Simulation summary

r2SCAN+rVV10 gives amorphous Ge40Te53S7 (remark: a learned potential made the glass; this method failed its lab check; its conductivities tend to be low) a Allen-Feldman thermal conductivity (100 K) of 0.143 W/(m K), a Allen-Feldman thermal conductivity (150 K) of 0.149 W/(m K), a Allen-Feldman thermal conductivity (200 K) of 0.151 W/(m K), a Allen-Feldman thermal conductivity (250 K) of 0.153 W/(m K), a Allen-Feldman thermal conductivity (400 K) of 0.154 W/(m K) and a Allen-Feldman thermal conductivity (500 K) of 0.154 W/(m K).
r2SCAN meta-GGA gives Sc3Mg12Zr [P4/mmm] (remark: metallic, and in good metals electrons carry most of the heat) a bulk over shear modulus of 1.78, a longitudinal sound speed of 5.97 km/s, a transverse sound speed of 3.38 km/s, a mean sound speed of 3.76 km/s, a Debye temperature of 396 K and a minimum lattice thermal conductivity of 0.89 W/(m K).
DFT (PBEsol) gives Ni1 Si1 Ta1 [F$\bar{4}$3m, #216] ((001) biaxial strain, ε = +2%) (remark: without LO-TO splitting) a top optical phonon of 321 cm⁻¹.
r2SCAN meta-GGA gives Ca$_{3}$Ti on top of amorphous Al$_{2}$O$_{3}$ (remark: a learned potential made the glass; this method failed a lab check: effective work function on HfO₂) an effective work function of 3.188 eV.
r2SCAN+D3(BJ) predicts that CIN [Pmmn] has a static permittivity of 3.4.
r2SCAN meta-GGA predicts that the 193Ir Mössbauer spectrum of Ag1 Ir1 Mg2 [P4/mmm, #123] has an isomer shift against Ir metal (Ir) of -0.24 mm/s.
r2SCAN+rVV10 gives C$_{3}$H$_{18}$ClLaNO$_{13}$P$_{3}$ [Cc, #9] an elastic constant (C44) of 19.2 GPa, an elastic constant (C55) of 15.5 GPa, an elastic constant (C66) of 9.0 GPa, an elastic constant (C15) of 2.1 GPa, an elastic constant (C25) of 1.4 GPa and an elastic constant (C35) of 2.2 GPa.
r2SCAN meta-GGA predicts that Li1 N1 Ru8 [P3m1, #156] has a density of 10.85 g/cm³, an energy above competing phases of 91 meV/atom, a cohesive energy of 5.68 eV/atom and a states at Fermi level of 0.73 per eV per atom.
r2SCAN meta-GGA predicts that Ca2MgZn16 [R3m] has an interband ε2 (3 eV) of 13 and an interband ε2 (5 eV) of 3.5.
r2SCAN+rVV10 gives In2 Mn1 S2 Se2 [R3m, #160] a log moment slope with log volume of 0.15 and a hydrostatic bulk modulus of 49.3 GPa.
HSE06 hybrid DFT predicts that Ca1 O6 Si1 Te1 [P6$_{3}$22, #182] has a lattice thermal conductivity in its best direction at 300 K by the Boltzmann equation in HSE06 of 20.38 W/(m K).
HSE06 hybrid DFT gives Cr hopping between interstitial positions in Be1 O1 [P6$_{3}$mc, #186] (wurtzite, q = 0, unpaired electrons: 4) a migration barrier (in all three dimensions) of 1.78 eV.
r2SCAN meta-GGA predicts that Nb2CP [P63/mmc] has an electron phonon coupling lambda of 0.46, a three lowest branches share of lambda of 25 %, a superconducting temperature of 1.4 K, a superconducting temperature anisotropic of 1.5 K, a superconducting temperature by McMillan's formula of 1.6 K and a superconducting temperature by Allen and Dynes formula of 1.6 K.
r2SCAN meta-GGA predicts that Ga1 S3 Sr1 [P$\bar{1}$, #2] (calculated at 600 K) has a cubic forces at classical thermal displacements percent of harmonic of 27, a four phonon percent of heat carrying phonons scattering of 15 and a tunnelling percent of conductivity of 22.
PET-OMat-S+D3(BJ) (machine-learned potential) gives C$_{4}$H$_{5}$N$_{3}$O$_{5}$ [P$\bar{1}$, #2] a volume of 9.6 Å³ per atom. In the lab, it shows a volume of 9.84 Å³/atom (170 K, diffraction).
r2SCAN+rVV10 gives As2 Fr1 Pa1 [R$\bar{3}$m, #166] a volume of 33.5 Å³ per atom.
MACE-MPA-0 (machine-learned potential) gives Al5 As1 P2 Sb2 [R3m, #160] a volume of 24.5 Å³ per atom.
r2SCANh predicts that rock salt SnTe [Fm$\bar{3}$m, #225] (remark: negative for an imaginary frequency, so the structure is unstable in this method; without LO-TO splitting) has a top optical phonon of -66 cm⁻¹. In experiments on it, the zone-centre TO phonon is 3.2 meV (rock salt, 4 K).
r2SCAN meta-GGA predicts that Cr1 Fe6 Ge1 (100) [P4/mmm, #123] (terminated by Fe$_{3}$Ge over CrFe$_{3}$) has a work function of 4.64 eV.
HSE06 hybrid DFT gives the Sn$_\text{Ge}$-Sb$_\text{Si}$ associate in zinc blende SiGe [F$\bar{4}$3m, #216] (ordered arrangement of the alloy atoms) (remark: Sn_Ge(0) can rearrange into a lower defect) a binding energy (positive if they attract) (Fermi level at the valence band's top) of 0.01 eV, a binding energy (positive if they attract) (Fermi level at mid-gap) of 0.01 eV, a binding energy (positive if they attract) (Fermi level at the conduction band's bottom) of 0.01 eV and a binding energy (positive if they attract) (between neutral defects) of 0.01 eV.
MACE-MPA-0 (machine-learned potential) gives Heusler Co$_{2}$FeSi (+3.6% shear deformation between [001] and [110]) an energy relative to the unstrained cell of 6.807 meV/atom and a shear stress of 5.478 GPa.
r2SCAN+rVV10 gives C$_{15}$H$_{14}$Cl$_{2}$ [P$\bar{1}$, #2] an electrons per atom (filled shells, C 2p) of 3.0, an electrons per atom (filled shells, H 1s) of 0.7, a band centre from the valence band top (filled shells, H 1s) of -5.50 eV, an electrons per atom (filled shells, Cl 3p) of 5.1 and a band centre from the valence band top (filled shells, Cl 3p) of -2.75 eV.
r2SCAN+rVV10 predicts that Fm-3m Co2MnGe(111) on P-3m1 AgScSe2(0001) has a shortest distance across of 2.44 Å and an interface dipole of 0.613 eV.
r2SCAN meta-GGA gives Al3 Au1 Hf3 Pd2 [P$\bar{6}$2m, #189] a nearest neighbours (Pd–Al) of 2.59 Å, a nearest neighbours (Au–Al) of 2.62 Å and a nearest neighbours (Hf–Pd) of 2.84 Å.